- tetragonal spinel Mn2CdO4: r2SCAN+rVV10 volume 11.8 Å³ per atom
- Al2AsP (P-4m2, tetragonal): PET-OMAD-S (machine-learned potential) volume 21.6 Å³ per atom
- Li2ZnGe (F-43m): DFT-PBEsol volume 14.0 Å³ per atom [expt.: volume 14.28 Å³/atom (diffraction)]
- ScTeBr (Pmmn, orthorhombic): vdW-DF3-opt2 volume 29.8 Å³ per atom
- Hf2CB (R-3m, rhombohedral): DFT-PBEsol volume 12.9 Å³ per atom
- AlAuTe2 (Ibam, orthorhombic): r2SCAN+D4 volume 29.8 Å³ per atom
- AuCaN (P4_2/mmc, tetragonal): DFT-r2SCAN volume 17.6 Å³ per atom
- Ba2LaN2H (P-3m1): DFT-HSE06 volume 21.6 Å³ per atom
- LaCuO4B (P-6, hexagonal): DFT-r2SCAN volume 11.8 Å³ per atom
- MoV4C5 (P-6m2, hexagonal): DFT-PBE volume 9.4 Å³ per atom
- Mn2Hg15O3 (C2/m): DFT-r2SCAN volume 22.1 Å³ per atom
- MnCuS2 (I-42d, tetragonal): DFT-PBE volume 18.9 Å³ per atom
- gamma-MoC (P-6m2), at 15 GPa: DFT-PBE volume 10.0 Å³ per atom
- SnGeTe2 (Cm, monoclinic): r2SCAN+rVV10 volume 29.5 Å³ per atom
- Hf4Rh7Si6 (Im-3m): DFT-r2SCAN volume 15.0 Å³ per atom
- epsilon-ZrH2 (I4/mmm, tetragonal): PET-OMAD-S (machine-learned potential) volume 8.9 Å³ per atom [expt.: volume 9.13 Å³/atom (diffraction)]
- AuRb (Pm-3m, cubic): DFT-r2SCAN volume 34.4 Å³ per atom [expt.: volume 34.64 Å³/atom (diffraction)]
- Bi2Tl8O7 (P2, monoclinic), nonmagnetic calculation: DFT-r2SCAN volume 23.1 Å³ per atom
- Li3MgNpO6 (C2): DFT-r2SCAN volume 10.5 Å³ per atom
- ZrNb2CN2 (P3m1, trigonal): r2SCAN+SOC volume 11.4 Å³ per atom
- W3Ta (Pm-3m, cubic): DFT-PBEsol volume 16.5 Å³ per atom
- SrLu2O2F4 (P-3m1): r2SCAN+rVV10 volume 13.3 Å³ per atom
- Sn3Ge2Sb2Te8 (P-3m1, trigonal): r2SCAN+rVV10 volume 30.6 Å³ per atom
- baddeleyite-type NbON (P21/c): optB86b-vdW volume 10.7 Å³ per atom [expt.: volume 10.65 Å³/atom (diffraction)]